[r2SCAN+rVV10] cubic BiK3Te3 (P2_13), at 300 K: phonon frequency below which 50% of the heat is carried = 18 cm⁻¹, phonon frequency below which 90% of the heat is carried = 41 cm⁻¹
[r2SCAN+U] monoclinic CuMn5P4O16 (P2_1): elastic constant C46 = 2.6 GPa
[PET-MAD-S 1.6 (machine-learned potential)] orthorhombic Al3Ga3P4Sb2 (Pmm2) (remark: without LO-TO splitting): highest Γ-point phonon frequency = 432 cm⁻¹
[PBEsol] cubic NbAg3S4 (P-43m) (remark: doubtful): conduction-band effective mass = 1.34 m_e
[r2SCAN + SOC] monoclinic Se2S (P2_1), hole carriers: max. power factor/τ (Seebeck magnitude ≥ 100 μV/K, T = 300 K) = 4.8 ×10¹⁰ W/(m K² s)
[r2SCAN + SOC] tetragonal Cd4Te2SeS (I-42m) (remark: The undoped crystal's own electrons and holes change the coefficient by 10 μV/K or more up to 10¹⁸ per cm³ at 900 K, and the second set's often at heavier doping and lower temperature too. Those values hang on the gap, and on giving electrons and holes the same relaxation time. r2SCAN usually makes a gap too narrow. HSE06 gives these bands a gap of 1.16 eV): intrinsic thermopower at 600 K with a scattering rate proportional to the density of states = -660 μV/K, intrinsic thermopower at 900 K with a scattering rate proportional to the density of states = -440 μV/K
[r2SCAN] orthorhombic Ca3C3Cl2 (Cmcm), (100) facet, outermost layer Ca3C3Cl2, subsurface Ca3C3Cl2, from the bulk band edges: surface ionization energy = 3.94 eV
[r2SCAN] cubic SnAuSb (F-43m): DOS near EF (about ±0.4 eV) = 0.354 states/eV per atom
[rVV10] TiMo3S5Te3 (P3m1): softest optical mode frequency at q = 0 (negative if unstable) = 16.03 cm⁻¹
[r2SCAN with HSE06 band edges] La3CuO2S3 (Pnma), Cu on La's site, site 4c at 0.37 0.25 0.1, in the growth that favours it most (remark: further charges may be stable): defect formation enthalpy with the Fermi energy at midgap = 0.63 eV
[rMS-RPBEl] tetragonal AlInMg6 (P4/mmm), Ag_Mg center (next to 2 Al, 2 In and 8 Mg), 4.17% Ag: DOS near EF (about ±0.4 eV) = 0.397 states/eV per atom
[r2SCAN] tetragonal Cr2BaAs2 (I4/mmm), (101) facet, outermost layer half a layer of Ba, subsurface Cr: displacement of surface barium atoms away from the middle of the slab = -0.31 Å
[r2SCAN] monoclinic InSbSe (C2/m): cell volume per atom = 31.5 Å^3/atom
[r2SCAN] tetragonal Al9Ir2Ca (I4_1/amd): plasma frequency = 2.58 eV, root-mean-square Fermi velocity = 3.37 ×10⁵ m/s, ρ0 × λ = 27.3 ×10⁻¹⁶ Ω m², min. plasma freq. = 2.14 eV, largest intraband plasma frequency = 3.29 eV, ρλ product along the best axis = 17.6 ×10⁻¹⁶ Ω m²
[PET-OMat-S (machine-learned potential)] orthorhombic TaLi3Se2Te2 (Cmm2), +0.75% uniaxial strain along [010]: cell volume per atom = 34.0 Å^3/atom
[r2SCAN] tetragonal InAu3Zr4 (P4/mmm): nearest-neighbour bond length d(Zr–Au) = 2.99 Å, nearest-neighbour bond length d(Zr–In) = 3.07 Å
[r2SCAN] Mn8Si (R-3): magnetization M = 0.39 μ_B/atom
[r2SCAN] orthorhombic GaAg3Ba4 (Pmm2): resistivity–mean free path product along the worst axis = 91.5 ×10⁻¹⁶ Ω m²
[r2SCAN] matlockite-type strontium fluorochloride: cell volume per atom = 19.8 Å^3/atom; vs experiment: volume = 19.74 Å³/atom (diffraction)
[r2SCAN] LaAu3Sc4O12 (Im-3): dimensionless Fröhlich coupling strength for electrons = 2.26, electron polaron stabilization energy = 140 meV, effective mass of the electron polaron = 2.1 m_e, αh = 2.72, stabilisation energy of the hole polaron = 170 meV, h⁺ polaron eff. mass = 3.5 m_e
[r2SCAN] monoclinic Pd2Ca3Ge4 (C2/m): resistivity–mean free path product along the worst axis = 35.5 ×10⁻¹⁶ Ω m²
[r2SCAN] monoclinic Pd8Cr2Mg (C2/m): resistivity–mean free path product along the worst axis = 26.7 ×10⁻¹⁶ Ω m²
[r2SCAN] cubic SnNiRhHf (F-43m), (110) facet, 6.7 Å film: WF = 4.10 eV
[r2SCAN+rVV10 shifted to the HSE06 gap] monoclinic C6H4Br2O2S (Cc): refractive index extrapolated to infinite wavelength = 1.85, high-frequency dielectric constant = 3.41, index of refraction at 589 nm = 1.90, double refraction at long wavelengths = 0.121, birefringence at 589 nm = 0.138, Abbe number (νd) = 22